First-principles data

At the GGA-PBEsol level, CaZn2Sb2 in P-3m1 (-2% (0001) biaxial strain) shows a density of states within about 0.2 eV of the Fermi level of 0.030 states/eV per atom, an energy relative to the unstrained cell of 6.869 meV/atom and a mean in-plane stress, positive in tension of -2.334 GPa.
According to GGA-PBEsol, YRh3Al in Pm-3m has a density of states within about 0.2 eV of the Fermi level of 0.902 states/eV per atom, a shear modulus (Hill average) of 38.97 GPa, a Young's modulus (Hill average) of 106.6 GPa, an elastic constant C11 of 304.8 GPa, an elastic constant C12 of 49.48 GPa and an elastic constant C44 of 12.42 GPa.
According to GGA-PBEsol, Ti3HfCN3 in P4mm has a density of states within about 0.2 eV of the Fermi level of 0.347 states/eV per atom, a shear modulus (Hill average) of 190.5 GPa, a Young's modulus (Hill average) of 464.3 GPa, an elastic constant C11 of 530.0 GPa, an elastic constant C12 of 188.7 GPa and an elastic constant C13 of 116.6 GPa.
At the r²SCAN level, beta1-Cu3Al in Fm-3m (at 10 GPa) shows a density of states within about 0.2 eV of the Fermi level of 0.249 states/eV per atom, a mean Fermi velocity of 12.29 10⁵ m/s, a Drude plasma energy (mean over directions) of 9.476 eV and a resistivity times mean free path, ρλ (mean over directions) of 6.893 10⁻¹⁶ Ω m².
At the GGA-PBE level, In2NAs in P-4m2 (remark: doubtful) shows a density of states within about 0.2 eV of the Fermi level of 0.126 states/eV per atom.
According to LDA, ZrTaC2 in P4/mmm has a density of states within about 0.2 eV of the Fermi level of 0.285 states/eV per atom and a mean Fermi velocity of 7.350 10⁵ m/s.
At the vdW-DF-cx level, MoSi2-type Ti2Pd in I4/mmm (-1.5% biaxial strain in the (001) plane) shows a density of states within about 0.2 eV of the Fermi level of 0.661 states/eV per atom and a mean Fermi velocity of 3.971 10⁵ m/s.
In experiments on unstrained NbC (B1, Fm-3m), the shear modulus is 188 GPa (300 K). In experiments on unstrained NbC (Fm-3m), the Young's modulus is 580 GPa. At the GGA-PBEsol level, NbC (niobium(IV) carbide) in P6_3/mmc (at the lattice parameters of NbN) shows a density of states within about 0.2 eV of the Fermi level of 0.530 states/eV per atom, a shear modulus (Hill average) of 148.3 GPa, a Young's modulus (Hill average) of 394.0 GPa, an elastic constant C11 of 650.7 GPa, an elastic constant C12 of 262.5 GPa and an elastic constant C13 of 239.1 GPa.
According to r²SCAN, LaRuSi3 in I4mm has a density of states within about 0.2 eV of the Fermi level of 0.350 states/eV per atom, a Drude plasma energy (mean over directions) of 4.264 eV, a Drude plasma energy (in the basal plane) of 3.841 eV, a Drude plasma energy (along c) of 5.005 eV, a resistivity times mean free path, ρλ (mean over directions) of 16.98 10⁻¹⁶ Ω m² and a resistivity times mean free path, ρλ (in the basal plane) of 20.72 10⁻¹⁶ Ω m².
At the SCAN level, alpha-elemental tin (ε_[110] = -2.4%, uniaxial) shows a density of states within about 0.2 eV of the Fermi level of 0.080 states/eV per atom.
According to RPBE, gamma-TiAl in P4/mmm has a density of states within about 0.2 eV of the Fermi level of 0.914 states/eV per atom, a mean Fermi velocity of 3.670 10⁵ m/s, a Drude plasma energy (mean over directions) of 4.755 eV, a Drude plasma energy (in the basal plane) of 4.944 eV, a Drude plasma energy (along c) of 4.350 eV and a resistivity times mean free path, ρλ (mean over directions) of 9.107 10⁻¹⁶ Ω m².
In experiments on Mo (Im-3m), the product of resistivity and mean free path is 7.7 10⁻¹⁶ Ω m² (film, 295 K, by Fuchs' model, Fuchs-Sondheimer fit of resistivity against thickness). In experiments on unstrained Mo (Im-3m), the plasma energy is 7.5 eV, the plasma energy is 5.78 eV (from infrared Drude fit, optical) and the plasma energy is 7.46 eV (Drude fit by eye to infrared optical constants). At the GGA-PBEsol level, body-centered cubic molybdenum ((001) in-plane biaxial strain of +1.6%, no out-of-plane cell relaxation) shows a density of states within about 0.2 eV of the Fermi level of 0.633 states/eV per atom, a mean Fermi velocity of 7.727 10⁵ m/s, a Drude plasma energy (mean over directions) of 8.473 eV, a Drude plasma energy (in the basal plane) of 8.427 eV, a Drude plasma energy (along c) of 8.564 eV and a resistivity times mean free path, ρλ (mean over directions) of 6.144 10⁻¹⁶ Ω m².